Simulation summary

* Ima2 Sr2In2O5(100) on I-4 ZnAl2Te4(100): r²SCAN+rVV10 with HSE06 band edges valence-band offset (film minus the substrate) -0.68 eV, conduction-band offset (film minus the substrate) -0.58 eV
* LaYZn2As2O2 in P4mm: HSE06+SOC thermopower of the undoped material at 900 K assuming DOS-proportional scattering -542 uV/K
* YSc2Al2N5 in Cm: PET-OMAD-S+D3(BJ) (machine-learned potential) E_form -1.73 eV/atom
* ordered In0.5Ga0.5N(010) surface in Pmc2_1, film 11.6 angstroms in thickness: DFT (LDA) computed Eg (direct) 0.652 eV [observed: In0.5Ga0.5N (alloy, wurtzite, P63mc): band gap = 1.75 eV (film, 295 K, optical absorption)]
* AcFeTh2N5 in I4/mcm: DFT (r2SCAN) magnitude of CQ(Th) 2235 MHz, highest Th NQR frequency 646 MHz
* CdIn4As4Se in R3m, point defect Tb_Cd, at the allowed chemical potentials that minimize its formation energy: r²SCAN+rVV10 with HSE06 band edges defect formation energy of the +1 charge state for EF at the valence band edge 0.75 eV, defect formation energy of the 0 charge state for EF at the valence band edge 1.18 eV
* Na3H2F in P-3m1: DFT (r2SCAN) volume 13.1 Å^3/atom
* WOI3 in P4_2/mnm: r²SCAN+U+rVV10 phonon band center 172 cm⁻¹, Debye temperature from the mean phonon frequency 330 K, maximum phonon gap width Δω_max 112 cm⁻¹, zero-point vibrational energy 32.0 meV atom⁻¹, cv at 298 K 0.197 kJ/(kg K)
* Rb2YScTe4 in P2/m, Zr on Sc's site: r²SCAN+rVV10 with HSE06 band edges ZPL for capture of a valence-band hole (initial charge state 0) 1.14 eV, structural relaxation energy after a defect of charge 0 captures a hole 0.25 eV, average vibrational quantum for hole capture by a center of charge 0 19 meV, lower bound on the HR factor for hole capture at charge 0 13.0, classical energy barrier for hole capture by multiphonon emission at charge 0 0.82 eV, PL peak position for radiative hole capture by the 0 charge state 0.90 eV
* HfTa2Nb3C6 in P4/mmm: DFT (LDA) N(E) within ~0.4 eV of EF 0.341 states/eV per atom
* C16H11N3 in P-1: r²SCAN+rVV10 E_form 0.08 eV/atom
* CuPtIrS4 in Imma: DFT (r2SCAN) mean net atomic charge of Cu from Bader analysis 0.57 e, mean net atomic charge of Pt from Bader analysis 0.54 e, mean net atomic charge of Ir from Bader analysis 0.63 e, mean net atomic charge of S from Bader analysis -0.44 e
* Ca3Fe3SbSi2O14 in P321: r²SCAN+U Si 3p PDOS per atom integrated over occupied states 0.9, mean energy of the filled silicon 3p states measured from the valence band edge -3.71 eV, O 2p PDOS per atom integrated over occupied states 5.2, mean energy of the filled oxygen 2p states measured from the valence band edge -2.25 eV
* C4H12AlLi in P21/c: r²SCAN+rVV10 E_form -0.23 eV/atom
* Sr2Bi2O2Se3 in C2/m: HSE06+SOC intrinsic σ/τ at 600 K 4.7e-05 ×10¹⁸ per Ω m s, intrinsic σ/τ at 900 K 0.0050 ×10¹⁸ per Ω m s
* Y3RhGa3Ge2 in P-62m: DFT (r2SCAN) B0 96 GPa